Compound  Symmetry  System  Theory  Minimum optical phonon frequency at q = 0 (r2SCAN, imaginary given as negative) [1/cm]  Highest zone-centre mode frequency from r²SCAN, neglecting LO–TO splitting [1/cm]  Lowest r2SCAN phonon frequency at zone-boundary points q = G/2 (negative if imaginary) [1/cm]  Most negative vibrational frequency with the r2SCAN meta-GGA (0 if all frequencies are real) [1/cm]  Highest lattice vibrational frequency from the r2SCAN meta-GGA [1/cm]  First moment of the normalized r2SCAN phonon density of states [1/cm]  experimental value
K3NaBaSb2  R3m  element: Ba  r2SCAN+rVV10, harmonic  52  178  14  0  183  93  -
fergusonite samarium orthoniobate  -  -  r2SCAN, harmonic  117  811  61  0  840  357  highest zone-centre phonon 808.7 cm⁻¹ (polycrystal, Raman)
cubic strontium aluminum niobate (Sr$_2$AlNbO$_6$)  No. 225  -  r2SCAN, harmonic  44  849  92  0  849  351  -
triclinic lithium tetrachloroiodate (LiICl$_4$)  No. 2  -  r2SCAN+D4, harmonic  71  357  27  0  383  158  -
hexagonal BaC$_3$Pt  No. 191  -  r2SCAN, harmonic  55  1394  11  0  1441  556  -
monoclinic B$_3$H$_{13}$Mg$_2$  No. 5  -  r2SCAN, harmonic  70  2458  11  0  2465  1067  -
tetragonal Cl$_2$F$_2$Te  No. 113  element: Cl  r2SCAN+D4, harmonic  20  501  25  0  502  193  -
FrLaO2  P63/mmc  -  r2SCAN, harmonic  31  425  17  0  452  184  -